Computed values

According to PBEsol+DMFT, CaRhN [P4/mmm] has a Sommerfeld coefficient γ of 4.002 mJ/(mol K²).
According to PBEsol+DMFT, NiSe2 [C2/m] (+3.6% biaxial strain in the (001) plane, other dimensions held) has a Sommerfeld coefficient γ of 5.160 mJ/(mol K²). Experiment gives unstrained NiSe2 (Pa-3) a Sommerfeld coefficient of 8.49 mJ/(mol K²) (by heat capacity).
At the PBEsol+DMFT level, Ni3Ti [No. 139] shows a Sommerfeld coefficient γ of 8.244 mJ/(mol K²).
At the PBEsol+DMFT level, B2CoLa [No. 9] shows a Sommerfeld coefficient γ of 1.364 mJ/(mol K²).
At the PBEsol+DMFT level, Fe4AlSi3 [P4/mmm] (-1.6% biaxial strain in the (100) plane) shows a Sommerfeld coefficient γ of 8.864 mJ/(mol K²).
At the PBEsol+DMFT level, BiFe2NPSr2 [No. 8] shows a Sommerfeld coefficient γ of 21.063 mJ/(mol K²).
At the PBEsol+DMFT level, O6PbRu2 [No. 162] shows a Sommerfeld coefficient γ of 16.299 mJ/(mol K²).
At the PBEsol+DMFT level, IrTi [No. 221] shows a Sommerfeld coefficient γ of 9.240 mJ/(mol K²).
According to PBEsol+DMFT, Te3Ti [No. 123] (+2% biaxial strain in the (110) plane, other dimensions held) has a Sommerfeld coefficient γ of 85.36 mJ/(mol K²).
According to PBEsol+DMFT, NbRh2Al [P4/mmm] has a Sommerfeld coefficient γ of 5.560 mJ/(mol K²).
At the PBEsol+DMFT level, CoIr8 [No. 139] shows a Sommerfeld coefficient γ of 23.463 mJ/(mol K²).
At the PBEsol+DMFT level, Mg5Sn2Ti [No. 21] shows a Sommerfeld coefficient γ of 21.752 mJ/(mol K²).
At the PBEsol+DMFT level, GaPdSc [No. 62] shows a Sommerfeld coefficient γ of 3.195 mJ/(mol K²).
At the PBEsol+DMFT level, Pt4Ni5 [I4/mmm] (+0.8% biaxial strain in the (001) plane) shows a Sommerfeld coefficient γ of 77.985 mJ/(mol K²).
According to PBEsol+DMFT, the (001) facet of MnP-type AsFe [No. 62] (8.9 Å film) (remark: not the ground state) has a Sommerfeld coefficient γ of 24.90 mJ/(mol K²).
According to PBEsol+DMFT, the (001) facet of O4TiV [No. 51] (9.4 Å film) has a Sommerfeld coefficient γ of 107.64 mJ/(mol K²).
According to PBEsol+DMFT, Fe2GeSi [No. 123] has a Sommerfeld coefficient γ of 1.492 mJ/(mol K²).
At the PBEsol+DMFT level, AgAl9MoW [No. 149] shows a Sommerfeld coefficient γ of 17.52 mJ/(mol K²).
According to PBEsol+DMFT, InLiNiZr [No. 129] has a Sommerfeld coefficient γ of 4.952 mJ/(mol K²).
At the PBEsol+DMFT level, TiRu2In [Fm-3m] shows a Sommerfeld coefficient γ of 11.104 mJ/(mol K²).
According to PBEsol+DMFT, Al5Ni4Pt [No. 83] has a Sommerfeld coefficient γ of 9.83 mJ/(mol K²).
At the PBEsol+DMFT level, Co8CuNiTi2 [No. 115] shows a Sommerfeld coefficient γ of 132.7 mJ/(mol K²).
According to PBEsol+DMFT, Ru3Ga [P63/mmc] has a Sommerfeld coefficient γ of 25.036 mJ/(mol K²).
According to PBEsol+DMFT, Ge2Ni2SeTe [No. 4] (on the lattice of Pt2Ge2TeSe) has a Sommerfeld coefficient γ of 4.848 mJ/(mol K²).